Simulation summary

1. rhombohedral Sb2Te3 (R-3m): optB88-vdW longitudinal speed of sound 2.89 km/s, transverse speed of sound 1.71 km/s, Debye temperature 167 K [measured: longitudinal speed of sound = 2900 m/s (bulk reference value), transverse speed of sound = 1.75 km/s (polycrystal, 300 K, resonant ultrasound), Debye temperature = 160 K (approximate value)]
2. rhombohedral antimony (R-3m, #166): PBE+D3 longitudinal speed of sound 3.61 km/s, transverse speed of sound 2.18 km/s, Debye temperature 219 K [measured: longitudinal speed of sound = 3420 m/s, transverse speed of sound = 1.73 km/s (293 K), Debye temperature = 200 K (0 to 300 K, approximate value)]
3. monoclinic cesium dihydrogen phosphate (P21/m, #11): r2SCAN+D4 longitudinal speed of sound 3.46 km/s, transverse speed of sound 1.83 km/s, Debye temperature 240 K
4. amorphous silicon boron oxynitride (Si0.79B0.21O0.948N0.632): r2SCAN+rVV10 (remark: a learned potential made the glass) longitudinal speed of sound 7.83 km/s, transverse speed of sound 4.53 km/s
5. zinc blende silicon carbide: LAK longitudinal speed of sound 12.5 km/s, transverse speed of sound 8.12 km/s, Debye temperature 1205 K [measured: longitudinal speed of sound = 11.2 km/s (cubic), Debye temperature = 1200 K (3C, 300 K); SiC (P63mc): transverse speed of sound = 7.64 km/s (ceramic, pressureless sintered Enhanced Hexoloy, residual porosity, density 3.156 g/cm3, ultrasonic)]